DFT results

Calculations on MgTa2N3 (space group P63/mcm) with DFT (r2SCAN) yield a mean atomic volume of 10.2 Å³/atom.
With DFT (r2SCAN), we obtain for Al2Fe6B (space group #189) a mean atomic volume of 11.5 Å³/atom.
Calculations on C13H16N2O6S (space group #1) with r2SCAN+rVV10 yield a mean atomic volume of 9.0 Å³/atom.
In experiments on USbTe (P4/nmm), the volume is 28.15 Å³/atom (diffraction). Calculations on USbTe (space group P4/nmm) with MACE-MPA-0 (machine-learned potential) yield a mean atomic volume of 28.0 Å³/atom.